Simulation summary

| formula | space group | case | method | remark | theoretical min. direct gap [eV] | observed |
|---|---|---|---|---|---|---|
| C38H40Cl6N6O2S2 | P-1, No. 2 | - | RS-DDH | - | 1.533 | - |
| AgCu2AsO4 | Pmn21, No. 31 | - | HSE06 | - | 0.594 | - |
| TaRuSb | F-43m | +2.4% uniaxial strain along [001] | DD-RSH-CAM | - | 2.193 | - |
| Cd3SSeTe | Cm, No. 8 | - | r²SCAN+D4 | - | 0.931 | - |
| FrCdCl3 | Pm-3m | +2.25% shear strain between [110] and [001] | PBEsol | - | 2.057 | - |
| W3MoS3Se5 | P3m1 | at 3 GPa | GFN1-xTB (tight binding) | - | 1.235 | - |
| CoBiS | Pmn21, No. 31 | - | HSE12s | doubtful | 0.675 | - |
| NaAlTe2 | I-42d | - | MN12-SX | - | 3.095 | - |
| brownmillerite barium indium oxide | - | -0.5% biaxial strain parallel to (001) | r2SCAN | - | 1.423 | Ba2In2O5 (Ima2): optical gap 2.94 eV (at an unstated temperature, by diffuse reflectance spectroscopy, on a polycrystal) |
| Pb4CdS2Te3 | Cm, No. 8 | - | r2SCAN | - | 0.978 | - |
| KTlO | C2/m | - | DD-PBE0 | - | 2.944 | - |
| indium pyrosilicate | C2/m, No. 12 | uniaxial strain ε = -0.8% along [010] | HSE06 | - | 4.828 | - |
| (1 0 0)-oriented InAlO3 surface | Pnma, No. 62 | 7.9 Å thick film | HISS+SOC | - | 4.152 | - |
| Ga2MoWO8F2 | P-4m2, No. 115 | uniaxial strain ε = +1.6% along [100] | DSH | - | 6.742 | - |
| AgNCO | Cmcm | +1.6% biaxial strain in the (010) plane, other dimensions held | RS-DDH | - | 4.279 | - |
| hexagonal strontium nickelate | P63/mmc, No. 194 | uniaxial strain ε = -1.5% along [1-100] | HISS | - | 3.847 | - |